DFT results

| compound | space group | case | theory | remark | result | measured |
|---|---|---|---|---|---|---|
| copper dialuminide (CuAl2) | P-3m1, #164 | - | r2SCAN | doubtful | avg. Fermi velocity v_F 9.605 10⁵ m/s | - |
| hafnium(III) nitride (HfN) | P63/mmc, #194 | constrained to the NbN lattice | PBE | doubtful | avg. Fermi velocity v_F 5.324 10⁵ m/s | - |
| L12 scandium trialuminide | - | - | r2SCAN | doubtful | avg. Fermi velocity v_F 8.240 10⁵ m/s | - |
| SrSi | Cmcm | - | LDA | doubtful | avg. Fermi velocity v_F 3.524 10⁵ m/s | - |
| Al3Ag | R-3m, #166 | constrained to the NiAl3 lattice | PBEsol | doubtful | avg. Fermi velocity v_F 9.352 10⁵ m/s | - |
| GaFe2V | Fm-3m, #225 | - | PBEsol | - | avg. Fermi velocity v_F 2.173 10⁵ m/s; Voigt–Reuss–Hill shear modulus 133.3 GPa; aggregate Young's modulus Y (VRH) 339.1 GPa; stiffness matrix element C11 412.6 GPa; stiffness matrix element C12 165.9 GPa; stiffness matrix element C44 140.4 GPa | - |
| Au3Pd | Pm-3m | on the lattice of Au3Cu | PBEsol | - | avg. Fermi velocity v_F 9.795 10⁵ m/s; isotropically averaged Drude plasma energy 7.484 eV; direction-averaged resistivity scaling figure of merit (ρ_0λ) 9.235 10⁻¹⁶ Ω m² | - |
| Au2CuAl | I-4m2 | - | r2SCAN | doubtful | avg. Fermi velocity v_F 10.08 10⁵ m/s | - |
| Ru2GeSi | P4/mmm, #123 | - | PBE | - | avg. Fermi velocity v_F 8.346 10⁵ m/s | - |
| cubic rhenium(VI) oxide | - | under uniaxial strain of -2.25% in the [110] direction | PBEsol | - | avg. Fermi velocity v_F 8.776 10⁵ m/s; isotropically averaged Drude plasma energy 5.861 eV; direction-averaged resistivity scaling figure of merit (ρ_0λ) 12.85 10⁻¹⁶ Ω m²; strain energy E_s 4.857 meV atom⁻¹; uniaxial stress (tension positive) -5.242 GPa | unstrained ReO3 (Pm-3m): plasma energy = 5.5 eV |
| hcp elemental cadmium | - | ε_biax = -0.75% in the (10-10) plane | PBEsol | - | avg. Fermi velocity v_F 13.45 10⁵ m/s; isotropically averaged Drude plasma energy 8.128 eV; direction-averaged resistivity scaling figure of merit (ρ_0λ) 11.34 10⁻¹⁶ Ω m²; mean in-plane stress σ_∥ (positive = tensile) -0.953 GPa | - |
| AlInNSb | R3m, #160 | constrained to the InGaNSb lattice | vdW-DF-cx | doubtful | avg. Fermi velocity v_F 4.142 10⁵ m/s | - |